DFT results

Crystal  Symmetry  Case  Theory  Remark  Result  measured
orthorhombic Li2SO4  Cmcm  -  HSE06  -  lattice parameter a 5.542 Å; b lattice parameter 8.154 Å; cell parameter along the c axis 6.096 Å  -
trigonal RhLiS2  P-3m1  under +4.5% shear between [0001] and [1-100]  r2SCAN+D3(BJ)  -  static dielectric constant ε0 16.8  -
orthorhombic InCu3Ca2  Fmmm  -  r2SCAN  -  position of the reflectivity dip 550 nm; reflectance at the dip 62 %  -
tetragonal Cu2SrO2  I4_1/amd  substitutional N impurity at the O site  r2SCAN with HSE06 band edges  further charges may be stable  acceptor ionization energy (-/0) 1.41 eV; Ec − ε(-/0) 1.78 eV  -
hexagonal Ni3Zn2O8  P6_3mc  -  r2SCAN+U  -  Zn-projected ⟨ωph⟩ 193 cm⁻¹; Ni-projected ⟨ωph⟩ 364 cm⁻¹; O-projected ⟨ωph⟩ 499 cm⁻¹  -
tetragonal Cu2YLaO2S2  P4mm  -  r2SCAN  -  energy above the hull (EAH) 29 meV per atom; cohesive energy 5.67 eV atom⁻¹; crystallographic density Dx 5.84 g cm⁻³  -
tetragonal UBa2S6  P4_2/nmc  -  r2SCAN+rVV10  -  total magnetic moment per atom 0.22 μB/atom  -
A-La2O3  -  substitutional Ta impurity at the La site, growth conditions most conducive to defect formation  r2SCAN with HSE06 band edges  further charges may be stable  defect formation energy of the +2 charge state for EF at the valence band edge -5.69 eV; defect formation energy of the 0 charge state for EF at the valence band edge 2.86 eV; defect formation energy of the -1 charge state for EF at the valence band edge 7.53 eV; defect formation energy of the -2 charge state for EF at the valence band edge 12.07 eV; defect formation energy of the -3 charge state for EF at the valence band edge 16.81 eV; defect formation energy of the -4 charge state for EF at the valence band edge 21.62 eV  -
monoclinic SnIn16Se8S15  Cm  (11-1) slab  r2SCAN  perhaps lowered by a distortion  γ_surf 0.30 J/m²  -
triclinic CsGeTaS5  P-1  -  r2SCAN + spin-orbit coupling  The undoped crystal's own electrons and holes change the coefficient by 10 μV/K or more up to 10¹⁸ per cm³ at 900 K, and the second set's often at heavier doping and lower temperature too. Those values hang on the gap, and on giving electrons and holes the same relaxation time. r2SCAN usually makes a gap too narrow. HSE06 gives these bands a gap of 1.70 eV  intrinsic conductivity per unit relaxation time (σ/τ) along the best-conducting principal axis at T = 600 K 0.00024 ×10¹⁸ per Ω m s; intrinsic conductivity per unit relaxation time (σ/τ) along the best-conducting principal axis at T = 900 K 0.022 ×10¹⁸ per Ω m s; undoped σ/τ along the second-best conducting axis at 600 K 4.8e-05 ×10¹⁸ per Ω m s; undoped σ/τ along the second-best conducting axis at 900 K 0.0035 ×10¹⁸ per Ω m s; σ3/τ (undoped, 600 K) 2.2e-05 ×10¹⁸ per Ω m s; σ3/τ (undoped, 900 K) 0.0015 ×10¹⁸ per Ω m s  -
tetragonal Ga5Ti4  I4/mmm  -  r2SCAN with the coupling to phonons  -  Sommerfeld coefficient γ (r2SCAN, SOC-corrected where applicable) 22.86 mJ/(mol K²)  -
orthorhombic Sc3LuO6  Ibca  -  r2SCAN  -  total magnetic moment per atom 0.00 μB/atom  -
TlTbSe2  R-3m  -  HSE06  -  intrinsic thermopower at 900 K 375 uV/K  -
tetragonal Al2CuAgTe4  I-42m  substitutional Co impurity at the Cu site  r2SCAN+rVV10 with HSE06 band edges  further charges may be stable  E_ZPL (electron capture, initial charge +1) 0.96 eV; relaxation energy for electron capture in charge state +1 0.34 eV; mean phonon energy ħω for electron capture at q = +1 14 meV; lower bound on the Huang–Rhys factor S for electron capture in charge state +1 24.1; classical electron capture barrier for charge state +1 0.29 eV; emission peak energy for radiative electron capture in charge state +1 0.62 eV  -
hexagonal Rh6SrSiAs3  P-6m2  -  r2SCAN  -  λ 0.37; percentage of the electron-phonon coupling constant λ from the three lowest branches 13 %; Tc 0.16 K; superconducting Tc from anisotropic theory 0.20 K; Tc (McMillan) 0.18 K; Tc (Allen-Dynes) 0.18 K  -
orthorhombic MoV2O8  Cmm2  -1% [100] uniaxial strain  PBEsol  -  mean atomic volume 12.9 Å³/atom  unstrained MoV2O8 (Cmm2): volume = 13.18 Å³/atom (diffraction)
cubic V  Im-3m  (111) in-plane biaxial strain of -2%  TM  -  density of states within about 0.2 eV of the Fermi energy 1.773 states/eV per atom; average Fermi velocity 3.867 10⁵ m/s; strain energy 3.196 meV per atom; avg. in-plane stress (+ = tension) -3.251 GPa  -
tetragonal FeAgCa2O3Se  P4/nmm  -  r2SCAN  -  Ag 4d orbital occupancy per atom 9.8; occupied Ag 4d band center relative to the valence band maximum -3.92 eV; Fe 3d orbital occupancy per atom 5.8; occupied Fe 3d band center relative to the valence band maximum -4.41 eV; O 2p orbital occupancy per atom 5.3; occupied O 2p band center relative to the valence band maximum -3.46 eV  -
La2MnSbO7  Imma  -  r2SCAN+U  -  NV (300 K) 8.4e+19 cm⁻³; energy separation to the next valence band of the same spin 0.36 eV; energy distance to the opposite-spin VBM 1.50 eV  -
NaMgAuSnO4  P21/c  -  r2SCAN  -  bulk modulus B 118 GPa  -
orthorhombic Pd8Sr2P  Amm2  -  r2SCAN  -  imaginary part of the interband dielectric function at 0.5 eV 55; imaginary part of the interband dielectric function at 0.75 eV 41; imaginary part of the interband dielectric function at 1 eV 37; imaginary part of the interband dielectric function at 1.25 eV 31; imaginary part of the interband dielectric function at 1.5 eV 26; imaginary part of the interband dielectric function at 2 eV 20  -
rhombohedral MgBa2B2S6  R-3m  -  r2SCAN  -  energy separation between the two highest valence bands 0.35 eV  -
Be2TeO  P-4m2  -  PBEsol  doubtful: the cell and its end members may not have kept one structure  formation energy referenced to the F-43m phases of BeTe and BeO 664.9 meV per atom  -
tetragonal Au8Pd4Ca  I4/mmm  -  r2SCAN  -  absorption cross section per particle volume (C_abs/V) for a small sphere immersed in water, 400 to 700 nm 20 μm²/μm³; absorption cross section per particle volume (C_abs/V) for a small sphere immersed in water, 700 to 1350 nm 6.1 μm²/μm³  -